Simulation summary

Th3P4 (R-3m) by DFT-PBEsol (remark: without LO-TO splitting) → highest phonon wavenumber at q = 0 (without LO–TO splitting) 297 cm-1
Ti3Co (Immm), +1.5% shear, axes [100] and [001] by MEAM (force field) (remark: doubtful: it relaxed to a cell whose proportions differ from the given one's by over 8%; without LO-TO splitting) → highest phonon wavenumber at q = 0 (without LO–TO splitting) 320 cm-1
Cs2MnTe2 (Ibam) by r²SCAN+rVV10 (remark: without LO-TO splitting) → highest phonon wavenumber at q = 0 (without LO–TO splitting) 193 cm-1
Pb4GeSn3 (Cmm2) by PET-MAD-S 1.6 (machine-learned potential) (remark: without LO-TO splitting) → highest phonon wavenumber at q = 0 (without LO–TO splitting) 200 cm-1
CuMn2(PO4)2 (P-1) by r²SCAN+U (remark: without LO-TO splitting) → highest phonon wavenumber at q = 0 (without LO–TO splitting) 1088 cm-1
geikielite (MgTiO3) by DFT-PBE (remark: without LO-TO splitting) → highest phonon wavenumber at q = 0 (without LO–TO splitting) 689 cm-1 [observed: highest zone-centre phonon = 714 cm⁻¹ (powder, 293 K, Raman spectroscopy)]
In2Al4AsSb5 (P3m1), lattice parameters set to Ga2Al4AsSb5 values by DFT-PBEsol (remark: without LO-TO splitting) → highest phonon wavenumber at q = 0 (without LO–TO splitting) 367 cm-1
Ti2SnC (R3m), lattice parameters set to Ti2GaC values by PET-OMat-S (machine-learned potential) (remark: without LO-TO splitting) → highest phonon wavenumber at q = 0 (without LO–TO splitting) 668 cm-1
rock-salt PbSe (Fm-3m), -2.4% strain applied along the [111] axis by DFT-HSE06 (remark: without LO-TO splitting) → highest phonon wavenumber at q = 0 (without LO–TO splitting) 46 cm-1 [observed: unstrained PbSe (NaCl type, Fm-3m): zone-centre TO phonon = 44 cm⁻¹ (77 K)]
CuInO3 (R3m) by DFT-r2SCAN (remark: without LO-TO splitting) → highest phonon wavenumber at q = 0 (without LO–TO splitting) 648 cm-1
NaBa4B3N6 (Im-3m) by DFT-r2SCAN (remark: without LO-TO splitting) → highest phonon wavenumber at q = 0 (without LO–TO splitting) 1655 cm-1
Ta2Si (I4/mcm), +1.2% biaxial strain in the (110) plane by DFT-r2SCAN (remark: without LO-TO splitting) → highest phonon wavenumber at q = 0 (without LO–TO splitting) 423 cm-1